Simulation summary

Experimentally, unstrained AgAlS2 (P3m1) has a volume of 18.14 Å³/atom (diffraction). We ran r2SCAN on rhombohedral silver aluminum sulfide (R-3m, no. 166) ((0001)-plane biaxial strain: +1%) and found that its volume is 20 Å³/atom.
We ran r2SCAN+rVV10 on trigonal GeSi (P3_112, no. 151) and found that its volume is 23 Å³/atom.
When orthorhombic GaAlB2Sb4 (Pmm2, no. 25) is calculated with SevenNet-l3i5 (machine-learned potential), the volume is 24 Å³/atom.
Measurements on C4H10CdCl4F6N2 (C2/c) find a volume of 12.88 Å³/atom (293 K, diffraction). When monoclinic C4H10CdCl4F6N2 (C2/c, no. 15) is calculated with r2SCAN+rVV10, the volume is 12 Å³/atom.